Calculated properties

Crystal; Symmetry; expt.; Method; Result
V2Li7O6F3; Cmcm; -; harmonic phonons (r²SCAN+U, with PBEsol+U's Born charges); "vibrational entropy at 298 K (r2SCAN+U) 284 J/(mol K); harmonic isochoric heat capacity at 298 K from r2SCAN with a Hubbard U correction 335 J/(mol K); minimum phonon frequency over cell-doubling q-points calculated with r2SCAN+U (negative values indicate imaginary modes) 22 1/cm; first phononic bandgap edge ratio f_upper/f_lower from r2SCAN+U (1 when there is no gap) 1; ω_max(Γ) (r2SCAN+U, no LO-TO splitting) 909 1/cm; frequency of the most unstable phonon mode from r²SCAN+U (negative, or 0 if all modes are stable) 0 1/cm"
TiAlBO5; P-1; -; r²SCAN+U, harmonic; "vibrational entropy at 298 K (r2SCAN+U) 92.8 J/(mol K); minimum phonon frequency over cell-doubling q-points calculated with r2SCAN+U (negative values indicate imaginary modes) 71 1/cm; first phononic bandgap edge ratio f_upper/f_lower from r2SCAN+U (1 when there is no gap) 1; ω_max(Γ) (r2SCAN+U, no LO-TO splitting) 1004 1/cm; frequency of the most unstable phonon mode from r²SCAN+U (negative, or 0 if all modes are stable) 0 1/cm; softest zone-centre optic mode frequency (r²SCAN+U, negative when imaginary) 91 1/cm"
Ti5Sr3O12; Ia-3d; -; harmonic phonons (r²SCAN+U, with PBEsol+U's Born charges); "vibrational entropy at 298 K (r2SCAN+U) 388 J/(mol K); harmonic isochoric heat capacity at 298 K from r2SCAN with a Hubbard U correction 386 J/(mol K); minimum phonon frequency over cell-doubling q-points calculated with r2SCAN+U (negative values indicate imaginary modes) 76 1/cm; first phononic bandgap edge ratio f_upper/f_lower from r2SCAN+U (1 when there is no gap) 1.22; ω_max(Γ) (r2SCAN+U, no LO-TO splitting) 816 1/cm; frequency of the most unstable phonon mode from r²SCAN+U (negative, or 0 if all modes are stable) 0 1/cm"
CrO2 (chromium(IV) oxide); Pbcn; CrO2 (P42/mnm): standard entropy 51 J/(mol K) (298 K), highest zone-centre phonon 682 cm⁻¹ (polarized Raman spectroscopy); r²SCAN+U, harmonic; "vibrational entropy at 298 K (r2SCAN+U) 41.1 J/(mol K); minimum phonon frequency over cell-doubling q-points calculated with r2SCAN+U (negative values indicate imaginary modes) 83 1/cm; first phononic bandgap edge ratio f_upper/f_lower from r2SCAN+U (1 when there is no gap) 1.02; ω_max(Γ) (r2SCAN+U, no LO-TO splitting) 646 1/cm; frequency of the most unstable phonon mode from r²SCAN+U (negative, or 0 if all modes are stable) 0 1/cm; softest zone-centre optic mode frequency (r²SCAN+U, negative when imaginary) 155 1/cm"
Li4MoO5; C2/c; -; r²SCAN+U, harmonic; "vibrational entropy at 298 K (r2SCAN+U) 152 J/(mol K); minimum phonon frequency over cell-doubling q-points calculated with r2SCAN+U (negative values indicate imaginary modes) 65 1/cm; first phononic bandgap edge ratio f_upper/f_lower from r2SCAN+U (1 when there is no gap) 1.01; ω_max(Γ) (r2SCAN+U, no LO-TO splitting) 839 1/cm; frequency of the most unstable phonon mode from r²SCAN+U (negative, or 0 if all modes are stable) 0 1/cm; softest zone-centre optic mode frequency (r²SCAN+U, negative when imaginary) 113 1/cm"
MnCd3O4; Pmn2_1; -; r²SCAN+U, harmonic; "vibrational entropy at 298 K (r2SCAN+U) 223.2 J/(mol K); minimum phonon frequency over cell-doubling q-points calculated with r2SCAN+U (negative values indicate imaginary modes) 34 1/cm; first phononic bandgap edge ratio f_upper/f_lower from r2SCAN+U (1 when there is no gap) 1.06; ω_max(Γ) (r2SCAN+U, no LO-TO splitting) 475 1/cm; frequency of the most unstable phonon mode from r²SCAN+U (negative, or 0 if all modes are stable) 0 1/cm; softest zone-centre optic mode frequency (r²SCAN+U, negative when imaginary) 48 1/cm"
Ni4(PO4)3; I-42d; -; r²SCAN+U, harmonic; "vibrational entropy at 298 K (r2SCAN+U) 289 J/(mol K); minimum phonon frequency over cell-doubling q-points calculated with r2SCAN+U (negative values indicate imaginary modes) 64 1/cm; first phononic bandgap edge ratio f_upper/f_lower from r2SCAN+U (1 when there is no gap) 1.05; ω_max(Γ) (r2SCAN+U, no LO-TO splitting) 1051 1/cm; frequency of the most unstable phonon mode from r²SCAN+U (negative, or 0 if all modes are stable) 0 1/cm; softest zone-centre optic mode frequency (r²SCAN+U, negative when imaginary) 71 1/cm"
CaV2O4; P21/c; -; harmonic phonons (r²SCAN+U, with PBEsol+U's Born charges); "vibrational entropy at 298 K (r2SCAN+U) 112.7 J/(mol K); harmonic isochoric heat capacity at 298 K from r2SCAN with a Hubbard U correction 133.0 J/(mol K); minimum phonon frequency over cell-doubling q-points calculated with r2SCAN+U (negative values indicate imaginary modes) 68 1/cm; first phononic bandgap edge ratio f_upper/f_lower from r2SCAN+U (1 when there is no gap) 1; ω_max(Γ) (r2SCAN+U, no LO-TO splitting) 680 1/cm; frequency of the most unstable phonon mode from r²SCAN+U (negative, or 0 if all modes are stable) 0 1/cm"